MgO4V2 (Cmcm), ferromagnetically ordered / DFT (r2SCAN) / volume: 9.6 Å³/atom; vs experiment: MgO4V2 (Fd-3m): volume = 10.66 Å³/atom (diffraction)
C11H13N3O3 (P21) / r2SCAN+rVV10 / volume: 9.0 Å³/atom
La2N3V (Immm) / DFT (r2SCAN) / volume: 15.3 Å³/atom
β-mercury(II) sulfide / SCAN / volume: 25.8 Å³/atom; vs experiment: volume = 25.05 Å³/atom (diffraction)
CoLaS3 (Pnma) / DFT (r2SCAN) / volume: 18.6 Å³/atom
BiCs2Cu3F11 (Pm) / r2SCAN+U / volume: 16.7 Å³/atom
Ba3O3Sr (Pm-3m) / DFT (r2SCAN) / volume: 23.3 Å³/atom
IrRuSe4 (P21/m) / r2SCAN+rVV10 / volume: 19.1 Å³/atom
HfTi2GeO8 (Imm2) / PET-OMat-S+D3(BJ) (machine-learned potential) / volume: 10.8 Å³/atom
GeSi (P-3m1) / DFT (LDA) / volume: 20.9 Å³/atom
double perovskite Ca2IrMgO6 / DFT (r2SCAN) / volume: 11.4 Å³/atom
Ba2AuGaTe5 (Cmc21) / r2SCAN+rVV10 / volume: 33.8 Å³/atom
NiAg2Cu2Ir2 (P1), P1 order with 68% unlike pairs / DFT (r2SCAN) / volume: 13.9 Å³/atom
CTaTi (P3m1) / DFT (r2SCAN) / volume: 13.4 Å³/atom
Ni2WAl (Pm-3m) / DFT (r2SCAN) / volume: 12.5 Å³/atom
F6Fr2NaTl (Fm-3m) / DFT (r2SCAN) / volume: 18.9 Å³/atom